Computed values

crystal, space group, functional, remark, result, lab value
ZrTi3As2, "I4/mmm, no. 139", r²SCAN, -, "phonon-limited resistivity along the most conductive direction at 300 K 17.56 μΩ·cm; ratio of the resistivity along the least conductive direction to that along the most conductive 5.01; phonon-limited resistivity at 77 K from the Ziman formula (r2SCAN) 2.55 μΩ·cm; r2SCAN phonon-limited TCR at 300 K 0.39 % per K; electron transport lifetime τtr at 300 K (Drude model, r2SCAN) 16.4 fs; r2SCAN plasma frequency 3.53 eV", -
CdSO3, "P2_1/c, no. 14", r²SCAN, -, mass density 4.60 g/cm^3; energy above the convex hull of competing phases 106 meV/atom; E_coh 3.86 eV per atom, -
SiO2, "I4/mcm, no. 140", r²SCAN+D3, -, total magnetic moment per atom 0.00 μ_B/atom, -
half-Heusler ZrCoBi, -, PBEsol, without LO-TO splitting, highest-frequency Γ mode without LO–TO splitting 223 1/cm, -
CsPbI3, "Cmcm, no. 63", the RPA on the volume (on PBEsol's orbitals), -, volume in the random-phase approximation 44.78 Å³ per atom, "CsPbI3 (Pnma): volume 47.46 Å³/atom (295 K, diffraction)"
Cs2PdBr5, "I4/mmm, no. 139", HSEsol, -, E_form -1.24 eV per atom, -
LaY3Be2O8, "P2_1, no. 4", r²SCAN, -, total magnetic moment per atom 0.00 μ_B/atom, -
PbMnO3, "Pnma, no. 62", r²SCAN+U, -, "highest magnetic moment on any atom 3.10 Bohr magnetons; saturation magnetic polarisation Js 0.61 T; abs(P(EF)) 83 %; lowest energy among non-FM spin configurations, referenced to FM 74 meV per magnetic atom", -